DFT results

Within r2SCAN+rVV10, tetragonal lithium praseodymium antimonide (Li2PrSb2) [P4/nmm] is found to have a crystal density of 5.67 g/cm3, a formation energy ΔE_cp relative to the most competing phases of 123 meV/atom and a D(E_F) of 0.17 per eV per atom.
rhombohedral actinium bismuth iodide (Ac2BiI2) [R3m] was studied in optB86b-vdW, where its V/N equals 43.4 Å³/atom.
Within r2SCAN+D4, trigonal Cd2Cl2Se [P3m1] is found to have a crystal density of 4.74 g/cm3.
rhombohedral O9Po3W [R-3] was studied in r2SCAN+rVV10, where its frequency of the softest optical mode at the Brillouin-zone center equals 50 cm^-1, its highest Γ-point phonon frequency including LO–TO splitting equals 891 cm^-1 and its smallest principal static dielectric constant equals 19.86.
triclinic I4OSr3 [P-1] was studied in r2SCAN+rVV10, where its ΔH_f equals -2.22 eV/atom.
Within MACE-MPA-0 (machine-learned potential), cubic sodium zinc nitride (NaZnN) [F-43m] is found to have a lowest optical phonon frequency at Γ (imaginary shown as negative) of 175.8 cm^-1.
Within HSE06, orthorhombic lithium chromium oxide (Li2CrO3) [Immm] is found to have a V/N of 8.1 Å³/atom.
Within r2SCAN, trigonal magnesium thioindate (MgIn2S4) [P-3m1] is found to have a V/N of 24.4 Å³/atom. When MgIn2S4 (Fd-3m) is measured, the volume is 21.80 Å³/atom (diffraction).
hexagonal molybdenum germanide (MoGe) [P-6m2] was studied in PET-OMAD-S (machine-learned potential), where its ΔH_f equals -0.15 eV/atom.
Within phonons alone in r2SCAN, at 300 K, LaRhSi3 [I4mm] is found to have a r2SCAN electron mean free path at 300 K of 6.4 nm.
Pb-site Li (Li_{Pb}) in rhombohedral europium lead sulfide (EuPbS2) [R-3m] (25% Li) was studied in PBE, where its total spin magnetic moment of the cell equals 27 Bohr magnetons and its highest spin magnetic moment among all atomic sites equals 6.479 Bohr magnetons.
rhombohedral cadmium tin sulfide (CdSnS3) [R-3] was studied in r2SCAN+rVV10, where its calculated band gap equals 0.99 eV.
monoclinic O8P2SnSr [C2/c] was studied in HSE06, where its net magnetic moment μ equals 0.00 μB/atom.
Within optB88-vdW, a two-dimensional (2D) nanosheet of BiSSbTe2 (two layers, turned 180°, Te over Sb) is found to have a calculated minimum direct band gap of 0.726 eV.
Within PET-OMAD-S (machine-learned potential), omega-titanium is found to have a bulk modulus of 102 GPa. Experimentally, it has a bulk modulus of 107 GPa (equation of state from high pressure-temperature diffraction).
antiperovskite GeOSr3 [Pnma] was studied in r2SCAN+rVV10, where its net magnetic moment μ equals 0.00 μB/atom.
rock salt silver monobromide was studied in PBEsol, where its cell parameter a equals 5.673 angstrom, its crystal density equals 6.831 g/cm3, its mean nearest-neighbour distance equals 2.836 angstrom, its minimum first-shell distance around Br equals 2.836 angstrom and its longest center-to-vertex distance in the Br coordination polyhedron equals 2.836 angstrom. As measured, it has a = 5.77 Å (fcc) and a density of 6.473 g/cm³ (bromyrite, 298 K).
Within r2SCAN+D3(BJ), corundum-type diindium trioxide [R-3c] (+1.5% shear strain between [1-100] and [0001]) is found to have a static dielectric constant ε_0 of 11.9.
cubic lead monosulfide (PbS) [Fm-3m] (on the lattice of PbSe) was studied in PBEsol, where its polycrystalline shear modulus in the Voigt-Reuss-Hill approximation equals 27.17 GPa, its Hill-averaged Young's modulus equals 65.81 GPa, its single-crystal elastic constant C11 equals 90.82 GPa, its single-crystal elastic constant C12 equals 11.52 GPa and its single-crystal elastic constant C44 equals 21.01 GPa. Experimentally, unstrained PbS (Fm-3m) has a C44 of 23 GPa (300 K). Experimentally, unstrained PbS (galena, Fm-3m) has a shear modulus of 32.6 GPa, a Young's modulus of 83.3 GPa, a C11 of 127 GPa (single crystal, 298 K) and a C12 of 28.9 GPa (298 K).
Within r2SCAN, hexagonal N4PRbW [P63] is found to have a net magnetic moment μ of 0.00 μB/atom.
RbScCl4 [Cmcm] was studied in HSE06, where its calculated band gap equals 4.40 eV.
Within r2SCAN, hexagonal potassium lutetium mercury fluoride (KLuHgF6) [P-6] is found to have a ΔH_f of -3.17 eV/atom.
Within r2SCAN, cubic intermetallic ZrIr(110) surface [Pm-3m] is found to have a workfunction of 3.81 eV.
tetragonal rubidium fluoroborate (RbBF4) [P42/nmc] was studied in r2SCAN+U ΔSCF, scaled to measurement, where its estimated position of the lowest-energy 4f–5d absorption of divalent europium equals 3.83 eV.
Within PBE0@PBE, antifluorite Na2S [Fm-3m] (-3% biaxial strain in the (110) plane) is found to have a calculated minimum direct band gap of 4.285 eV.
Within PBE, C15 W2Zr is found to have a crystal density of 13.58 g/cm3, a formation energy ΔE_cp relative to the most competing phases of -145 meV/atom, a cohesive energy of 7.81 eV/atom and a D(E_F) of 0.44 per eV per atom. Experimentally, it has a density of 14.31 g/cm³ (Cu2Mg type).
trigonal O6PoSe2 [P-3] was studied in r2SCAN+rVV10, where its calculated direct band gap equals 2.81 eV.
CsRb4F5 [C2/m] (compare: mixture) was studied in LDA, where its LDA equilibrium volume equals 23.23 Å³/atom and its LDA formation energy equals -2.804 eV/atom.
zinc blende cadmium(II) selenide [F-43m] was studied in GW (G₀W₀@PBE), where its calculated band gap equals 1.27 eV. Experiment gives CdSe (F-43m) a band gap of 1.7 eV (zincblende, 300 K).
hexagonal scandium tantalum nitride (ScTa3N4) [P63/mmc] was studied in PBE, where its net magnetic moment μ equals 0.00 μB/atom.
La2Rh3 [Cmce] was studied in r2SCAN+rVV10, where its ΔH_f equals -0.66 eV/atom.
Within r2SCAN, orthorhombic perovskite sodium trifluoromanganate is found to have a maximum altermagnetic spin splitting of 0.01 eV, an average altermagnetic spin splitting of 0.002 eV and an energy of the lowest non-altermagnetic order relative to the lowest altermagnetic order of 12.8 meV per magnetic atom.